DFT results

| formula | space group | system | method | remark | result | measured |
|---|---|---|---|---|---|---|
| ZrRuCoGa | P4/nmm, #129 | - | OFR2 | doubtful: it includes the strain energy of another functional's geometry | energy relative to the F-43m ordering -15.54 meV/atom | - |
| C14 Laves phase TiFe2 | P63/mmc | - | r2SCAN | - | CIELAB lightness L* 83; colour parameter a* -1; yellowness (b*) 9; CIELAB chroma C* 9 | - |
| WNi2B2 | C2/m, #12 | - | PBEsol | - | rigidity modulus 138.6 GPa; Young's modulus (Y) 359 GPa | - |
| K2ScUTe4 | P2/m | - | HSE06 | - | me* (lightest direction) 0.32 mₑ; electron effective mass along the heaviest direction 1.3 mₑ; density of states effective mass for electrons 1.1 mₑ; CB effective density of states at 300 K 2.7e+19 cm⁻³; mh* 2.2 mₑ; smallest eigenvalue of the hole effective mass tensor 0.75 mₑ | - |
| Fm-3m ZrN(100) on I-42d CdGeAs2(110) | - | - | r2SCAN+rVV10 | - | minimum distance across the interface d_min 2.84 angstrom; dipole potential step across the interface -2.34 eV | - |
| calcium fluorosilicate (CaSiF6) | Fm-3m, #225 | - | r2SCAN | - | nearest-neighbour bond length d(Si–F) 1.69 angstrom; nearest-neighbour bond length d(Ca–F) 2.24 angstrom | - |
| Mn2Pt6B | Fm-3m, #225 | - | r2SCAN | - | Re εr at 633 nm wavelength -3.6; imaginary part of the dielectric function at 633 nm 33 | - |
| Fe6Pd5Pt | Immm, #71 | - | r2SCAN | - | bulk elastic modulus 185 GPa | - |
| wurtzite zinc telluride | P6_3mc, #186 | - | PBEsol | - | minimum optical phonon frequency ω_min at the Γ point (imaginary modes negative) 39.58 cm-1 | - |
| Au6LiAg | Cmmm, #65 | [010] axis strained uniaxially by -1.5% | PBEsol | - | minimum optical phonon frequency ω_min at the Γ point (imaginary modes negative) 54.08 cm-1 | - |
| Pt2Fe7 | P-31m | - | PBEsol | doubtful: the cells may be in different spin or electronic states, so their differences needn't come from the stated change | minimum optical phonon frequency ω_min at the Γ point (imaginary modes negative) 52.23 cm-1 | - |
| CdAl3(BO3)4 | R32, #155 | - | r2SCAN | - | magnetization 0.065 T; spin polarization at EF -99 % | - |
| MnSiO3 | Pbcn | - | r2SCAN+U | - | rigidity modulus 47.1 GPa; Young's modulus (Y) 121 GPa; Poisson's ratio σ 0.28; theoretical density 3.73 g/cm3; bulk modulus B 91.5 GPa; universal anisotropic index 0.64 | MnSiO3 (clinopyroxene P21/c): bulk modulus = 102 GPa; MnSiO3 (rhodonite, P-1): density = 3.7 g/cm³ |
| FeNi3Ag | Cmcm, #63 | - | PET-OMat-S (machine-learned potential) | - | minimum optical phonon frequency ω_min at the Γ point (imaginary modes negative) 98.93 cm-1 | - |
| L12 MnNi3 | - | W_{Mn} defect, 1 out of 8 | PBEsol | - | energy of substitution -0.31 eV | - |
| HfVZn4 | F-43m, #216 | - | r2SCAN | - | Re εr at 633 nm wavelength 6.6; imaginary part of the dielectric function at 633 nm 31 | - |
| LaY7O12 | C2/c, #15 | - | r2SCAN | - | Δa/a (%) per 1% ΔV/V 0.33; Δb/b (%) per 1% ΔV/V 0.33; relative change in cell parameter c (%) for a relative volume change of 1% 0.34 | - |
| LiSi2N3 | Pbcn | (111) surface | r2SCAN | - | surface energy per unit area 2.21 J/m2 | - |
| BaHgCdBr6 | P312 | - | r2SCAN+rVV10 | - | nearest-neighbour bond length d(Cd–Br) 2.77 angstrom; nearest-neighbour bond length d(Hg–Br) 2.81 angstrom; nearest-neighbour bond length d(Ba–Br) 3.21 angstrom | - |
| Hf3TiSe8 | R-3m, #166 | - | LDA | - | density of states within about 0.4 eV of the Fermi energy 0.203 states/eV per atom | - |
| Na8Mo2N4SO3 | P1, #1 | at a pressure of 2.5 GPa | HSE06 | - | theoretical direct gap Eg,dir 3.642 eV | - |
| WO3 | Pbcm | - | r2SCAN+SOC | - | intrinsic thermopower at 900 K with a scattering rate proportional to the density of states -1020 μV K⁻¹ | - |
| rutile-type iridium oxide | - | [100] axis strained uniaxially by +2% | PET-OMAD-S (machine-learned potential) | - | V/N 10.5 Å^3/atom | unstrained IrO2 (P42/mnm): volume = 10.68 Å³/atom (diffraction) |
| YAu3Zn9 | C2/m | - | r2SCAN | - | average net Bader charge per Y atom 1.71 e; average net Bader charge per Au atom -0.94 e; average net Bader charge per Zn atom 0.12 e | - |